DFT results

Sr3NCl3 (No. 221) by r2SCAN+rVV10 -> computed band gap 1.45 eV
CsNaO (P21/c) by r2SCAN+rVV10 -> change of the mean refractive index with pressure 10.79 10⁻³ per GPa, largest stress-optic coefficient 29.8 per TPa, largest acousto-optic figure of merit for longitudinal sound 13.29 10⁻¹⁵ s³/kg, largest Brillouin figure n⁷p²/ρv 132.9 10⁻⁹ m² s/kg
MgZrOs2 (Fm-3m) by r2SCAN+rVV10 -> width of the hyperbolic range of photon energy 0.00 eV, chroma C* 2, lightness L* 69, redness a* -2, yellowness b* -1, least plasma energy over polarisations 5.84 eV
BaMnSbF (No. 129) by r2SCAN+rVV10 -> net magnetic moment 0.00 μB per atom
Y2Hf3Zr2O13 (No. 1) by PBE -> computed least direct gap 4.18 eV
sodium iodide (No. 225) by PBE -> volume 34.9 Å³ per atom [experiment: volume = 33.90 Å³/atom (diffraction)]
ordered MoS1.5Te0.5 (No. 8), 2D sheet, 1-layer by PBE+D3(BJ) -> cleavage energy 0.57 J/m²
L21 Co2ZrAl, double counting: fixed, kelvin: 600 by PBEsol+DMFT at 600 K with a fixed double counting -> magnetic ions' share of the states at the poorer edge of the gap by DMFT, taken as 0 if there is no gap or a wide band sets it 0.0 %
KBa2SbO (No. 63) by HSE06 -> computed band gap 1.78 eV
Rb3Co4O8 (P-4) by r2SCAN+U -> largest atomic moment 2.88 μB, magnetisation 0.04 T, lead of parallel spins over the best other order -363 meV per magnetic atom
RbH2SBr (No. 51) by r2SCAN+rVV10 -> volume 26.7 Å³ per atom
vacancy-ordered double perovskite cesium hafnium chloride by HSE06 -> computed least direct gap 5.53 eV [experiment: optical gap = 5.6 eV (powder, photoluminescence excitation maximum of the intrinsic 375 nm emission)]
Sr3BrCl5 (No. 156) by HSE06 -> volume 29.6 Å³ per atom
K6Po2Te (I4/mmm) by PBEsol, at 300 K with vibrations -> volume at 300 K with vibrations by PBEsol 47.43 Å³ per atom
chalcopyrite Ga0.5Al0.5As by r²SCAN -> volume 22.9 Å³ per atom
TiPtCoAl (No. 99) by PBEsol -> elastic constant C44 64.23 GPa, Drude plasma energy (mean over directions) 4.098 eV, Drude plasma energy (in the basal plane) 4.696 eV, Drude plasma energy (along c) 2.502 eV, resistivity times mean free path, ρλ (mean over directions) 10.15 10⁻¹⁶ Ω m², resistivity times mean free path, ρλ (in the basal plane) 7.552 10⁻¹⁶ Ω m²